Simulation summary

Q: What does r²SCAN+rVV10 give for P42/mmc PtS(110) on Pmn21 Cu2CdGeS4(110)?
A: The work of separation is 0.788 J/m², the shortest distance across is 2.28 Å and the interface dipole is 1.04 eV.

Q: What does AM05 give for olivine-type beryllium aluminate?
A: The bulk modulus is 222 GPa.
As measured, BeAl2O4 (Pnma) has a bulk modulus of 240 GPa (single crystal, aggregate average of measured single-crystal elastic constants).

Q: What does MS2 give for Cs2HfCl6 (Fm-3m)?
A: The theoretical band gap is 4.53 eV.
In the lab, it shows an optical gap of 5.6 eV (powder, photoluminescence excitation maximum of the intrinsic 375 nm emission).

Task: estimate the hybrid DFT (HSE06) result for AlGaSc4N6 (#38).
Answer: volume 10.6 Å³ per atom

Q: What does DFT (r2SCAN) give for Rh6FeMg5 (#71)?
A: The elastic constant (C11) is 244 GPa, the elastic constant (C12) is 102 GPa, the elastic constant (C13) is 73.3 GPa, the elastic constant (C22) is 208 GPa, the elastic constant (C23) is 99.7 GPa and the elastic constant (C33) is 242 GPa.

Task: estimate the DFT (LDA) result for the (1 1 2) surface plane of Cr3Mo (#63) (no spin).
Answer: surface energy 3.64 J/m²

Task: estimate the DFT (LDA) result for cubic perovskite strontium ferrate(IV).
Answer: net moment 0.63 μB per atom
In experiments on SrFeO3 (Pm-3m), the saturation moment per atom is 0.7 μB (in a saturating field, 4 K, pulsed-field magnetization along [111]).

Task: estimate the PBEsol+DMFT result for MoZr2Si2 (#127).
Answer: largest lasting moment of a d shell in the paramagnet 0.038 μB, largest instantaneous moment of a d shell 1.745 μB and mass enhancement of the quasiparticles 1.062

Q: What does DFT (r2SCAN) give for Nb2Se5 (#15)?
A: The energy of formation is -0.67 eV per atom.

Q: What does a learned potential, harmonic, on a structure that the potential relaxed and DFT didn't give for TiHf5Ba6O18 (#123)?
A: The lowest optical phonon at Γ (negative if imaginary) by a learned potential is 19 cm⁻¹, the highest phonon at Γ without the LO shift by a learned potential is 845 cm⁻¹, the lowest phonon among the waves that double the cell (negative if imaginary) by a learned potential is 22 cm⁻¹, the most imaginary phonon (negative, or 0 if there is none) by a learned potential is 0 cm⁻¹, the top of the phonon spectrum by a learned potential is 847 cm⁻¹ and the mean phonon frequency by a learned potential is 290 cm⁻¹.

Q: What does HSE06 with spin–orbit coupling give for hole transport in PdCaTeO6 (#163) (remark: The holes are so heavy that they may hop rather than move in bands, which the calculation assumes)?
A: The Seebeck coefficient at 900 K (doping 1e+18 per cm³) is 858 μV/K, the Seebeck coefficient at 900 K (doping 1e+19 per cm³) is 659 μV/K, the Seebeck coefficient at 900 K (doping 1e+20 per cm³) is 461 μV/K and the Seebeck coefficient at 900 K (doping 1e+21 per cm³) is 263 μV/K.

Q: What does r²SCANh give for PbHg3TeSe3 (Cm)?
A: The theoretical smallest direct gap is 1.574 eV.